DFT results

[DFT (r2SCAN)] LiNi2H3 in P3_112: crystal density = 5.52 g/cm3, energy relative to the most stable decomposition products = 65 meV atom⁻¹, cohesive energy per atom = 3.16 eV/atom, Fermi-level density of states = 0.25 per eV per atom
[HSE06@PBE] SrMgZnN2 in P2/m, 1 + 1 superlattice: theoretical bandgap = 2.14 eV
[hybrid DFT (HSE06)] K2LiGaN2 in Ibam: theoretical smallest direct gap = 2.63 eV
[hybrid DFT (HSE06)] NaLiCu2Te2 in P4/nmm: V/N = 21.1 A^3/atom
[DD-r2SCANH with spin-orbit coupling] ZnScON in P3m1: theoretical bandgap = 4.33 eV
[DFT (LDA)] PdAg2Sn in Fm-3m: V/N = 16.8 A^3/atom
[DFT (PBE)] Heusler Co2TiSn in Fm-3m: maximum atomic magnetic moment μ_max = 1.07 Bohr magnetons, spontaneous magnetization = 0.41 T, abs((N_↑ − N_↓)/(N_↑ + N_↓)) at EF = 100 %, magnetic energy difference ΔE = E_other − EFM (lowest-energy other order) = 71 meV per magnetic atom; vs experiment: ordered moment 1.03 μB (for Co, Moment per Co), saturation moment per atom 0.4925 μB (L2_1 Heusler, 5 K, SQUID magnetometry)
[hybrid DFT (HSE06)] NdTiTaO6 in Pmc2_1 (remark: 4f levels left out): theoretical bandgap = 4.50 eV